First-principles data

DFT-HSE06 predicts that Zn_Sb in antimonselite (Sb2Se3) (site 4c at 0.03 0.25 0.17) has an ε(+/-) − E_v of 0.47 eV and an E_c − ε(+/-) of 0.98 eV.

v2-sregTM gives K_W (5-fold site) in La2W2O9 (space group P-1, No. 2) (1 in 4) a net μ_spin per cell of 5 μB and a maximum local spin moment of 0.939 μB.

HSE06+SOC predicts that conduction electrons in zinc-blende ZnS (space group F-43m, No. 216) has a S (300 K, doping 1e+18 cm⁻³) of -290 uV/K and a S (300 K, doping 1e+20 cm⁻³) of -31 uV/K.

r2SCAN+rVV10 gives RbPbBi (space group Imm2) a Rb 4p electron count per atom (filled states) of 6.0, an E_F-referenced center of mass of the occupied Rb 4p partial DOS of -12.42 eV, a Pb 6s electron count per atom (filled states) of 1.8, an E_F-referenced center of mass of the occupied Pb 6s partial DOS of -8.20 eV, a Pb 6p electron count per atom (filled states) of 2.5 and an E_F-referenced center of mass of the occupied Pb 6p partial DOS of -2.19 eV.

r2SCAN with HSE06 band edges predicts that V_N in beta-TaON (in the growth that favours it most) (remark: further charges may be stable) has a ΔE_f(q = +3) with the Fermi energy at the VBM of -4.74 eV, a ΔE_f(q = +2) with the Fermi energy at the VBM of -2.94 eV and a ΔE_f(q = +1) with the Fermi energy at the VBM of -1.24 eV.

DFT-r2SCAN gives PrRu4Sb12 (space group Im-3) a modulus of rigidity of 55.1 GPa, a Young's modulus E of 141 GPa, a Poisson coefficient of 0.27, a mass per unit volume of 8.19 g cm⁻³, an incompressibility K of 104 GPa and a universal anisotropy of 0.38. In the lab, it shows a bulk modulus of 111 GPa (filled skutterudite).

r2SCAN+rVV10 predicts that CrP2S7 (space group C2, No. 5) has a Cr phonon band center of 205 1/cm, a P phonon band center of 370 1/cm and a S phonon band center of 239 1/cm.

DFT-r2SCAN predicts that ScZrIr6 (space group P4/mmm, No. 123) has a dip position in the reflection spectrum of 460 nm and a reflectivity at the bottom of the spectral dip of 45 %.

DFT-HSE06 predicts that ordered Sb2Se0.75S2.25 (space group P-1, No. 2) has a S (undoped, 900 K) of -649 uV/K.

DFT-r2SCAN gives CeZn11 (space group I4_1/amd, No. 141) a small-sphere absorption in water over the 400–700 nm range of 9.1 μm²/μm³ and a small-sphere absorption in water over the 700–1350 nm range of 3.0 μm²/μm³.

DFT-r2SCAN predicts that Pt6AgZn (space group P4/mmm) has a mean imaginary dielectric constant ε₂ due to interband transitions at wavelengths of 800 to 2500 nm of 54.

DFT-r2SCAN gives YFeSb2 (space group P4/nmm, No. 129) an average Bader volume of Y of 16.3 Å^3, an average Bader volume of Fe of 15.4 Å^3 and an average Bader volume of Sb of 30.3 Å^3.

DFT-r2SCAN gives Ca2AgGa (space group Fm-3m, No. 225) a DOS at the Fermi level of 0.60 per eV per atom.

DFT-r2SCAN gives FeRh3 (space group P6_3/mmc, No. 194) a modulus of rigidity of 106 GPa and a Young's modulus E of 277 GPa.

DFT-r2SCAN predicts that Ag8As (space group I4/mmm) has a real part of the dielectric constant at a wavelength of 633 nm of -15 and an imaginary part of the dielectric function at 633 nm of 14.

DFT-HSE06 predicts that Ti5CuNi2 (space group I4/mmm, No. 139) has a calculated bandgap of 0.00 eV.

DFT-r2SCAN gives Pd3Pt3Ge2 (space group Pmmm) a formation energy from the elements of -0.30 eV per atom.

MS-PBEl predicts that Ge_i^× in Ba2GeO2Te2 (space group P2_1/m, No. 11) (28-atom cell, from the pure elements) (remark: doubtful: it includes the strain energy of another functional's geometry) has an E_f of 2.55 eV.

DFT-r2SCAN predicts that MnPdAuZn (space group I-4m2, No. 119) has an interband imaginary permittivity ε″ at 3 eV of 12 and an interband imaginary permittivity ε″ at 5 eV of 6.5.

DFT-PBEsol predicts that elpasolite Cs2NaYBr6 (space group Fm-3m, No. 225) has a cell volume per atom of 35.3 Å^3/atom. As measured, Cs2NaYBr6 (Fm-3m) has a volume of 36.12 Å³/atom (diffraction).

DFT-r2SCAN predicts that La2ScPd3Sn4 (space group P-4m2, No. 115) has an unscreened plasma frequency of 3.28 eV, an rms electron group velocity at E_F of 4.87 ×10⁵ m/s, an electrical resistivity times electron MFP of 23.8 ×10⁻¹⁶ Ω m², a minimum plasma frequency of 1.48 eV, a maximum Drude plasma frequency of 3.87 eV and a figure of merit ρλ along the optimal transport axis of 17.4 ×10⁻¹⁶ Ω m².

DFT-PBEsol predicts that zinc-blende BP (space group F-43m) has a cell volume per atom of 11.6 Å^3/atom. When BP (F-43m) is measured, the volume is 11.68 Å³/atom (diffraction).

DFT-r2SCAN predicts that Y2MgZrO (space group P4/mmm, No. 123) has a color coordinate L* of 77, an a* of -4, a b* (CIELAB color) of -2 and a CIELAB chroma of 5.

DFT-PBEsol gives HfRu5Si4 (space group P4/mmm, No. 123) a near-Fermi-level density of states (DOS, window half-width ≈ 0.2 eV) of 0.262 states/eV per atom.